Compound, Space group, Case, Functional, Remark, Cell volume per atom [Å3/atom], experiment
cubic antiperovskite Ca3SbN, -, -, DFT-r2SCAN, -, 22.7, volume 22.87 Å³/atom (diffraction)
YHSSe, "P2_1/m, #11", -, MACE-MPA-0 (machine-learned potential), -, 21.1, -
BaSc2O4, C2/c, -, DFT-r2SCAN, -, 14.0, volume 14.01 Å³/atom (diffraction)
InHI, Immm, -, DFT-r2SCAN, doubtful: it relaxed to a cell whose proportions differ from the given one's by over 8%, 33.9, -
CaPbSe2, "R-3m, #166", -, optB88-vdW, -, 28.5, -
Hf4Al3, P6/mmm, -, DFT-PBEsol, -, 18.7, -
AgGa2Al3, "C2/m, #12", -, DFT-r2SCAN, -, 16.5, -
In2GeS, "Pmn2_1, #31", under an applied pressure of 1.5 GPa, PET-OMat-S+D3(BJ) (machine-learned potential), -, 26.9, -